Calculated properties

## tetragonal NiMgSrGe2 (I-4m2, #119)
r2SCAN meta-GGA results
energy of formation: -0.4 eV/atom

## hexagonal Pr(0001)/hexagonal AlN(10-10)
r2SCAN+rVV10 results
shortest distance across: 2.56 Å
interface dipole: -0.24 eV

## monoclinic TcInI6 (C2/m, #12)
r2SCAN+rVV10 results
net moment: 0.0 μB/atom

## chalcopyrite GaLiTe2, p-type carriers
HSE06 + SOC results
highest power factor over relaxation time (with a coefficient of at least 100 microvolt per K, 300 K): 4.9 ×10¹⁰ W/(m K² s)

## CsZnBiF6 (P312), -1% biaxial strain in the (10-10) plane
r2SCANh results
calculated band gap: 5.8 eV

## rutile HfO2, -1% biaxial strain in the (001) plane
DFT (PBEsol) results
calculated smallest direct gap: 3.964 eV
lab value: unstrained HfO2 (monoclinic, P21/c): smallest direct gap = 5.61 eV (powder, 300 K, diffuse reflectance)

## tetragonal PtRuCaGe2 (I-4m2, #119)
r2SCAN meta-GGA results
states at the Fermi level per eV per atom of its element (Ca 3d): 0.19
states at the Fermi level per eV per atom of its element (Ru 4d): 0.49
states at the Fermi level per eV per atom of its element (Pt 5d): 0.13
states at the Fermi level per eV per atom of its element (Ge 4s): 0.036
states at the Fermi level per eV per atom of its element (Ge 4p): 0.18

## tetragonal ordered Ba0.5Sr0.5MgSi (P4mm, #99)
r2SCAN meta-GGA results
vibrational free energy (50 K): 32 meV/atom
vibrational free energy (100 K): 28 meV/atom
vibrational free energy (200 K): 9 meV/atom
vibrational free energy (298 K): -20 meV/atom
vibrational free energy (600 K): -154 meV/atom
vibrational free energy (1000 K): -389 meV/atom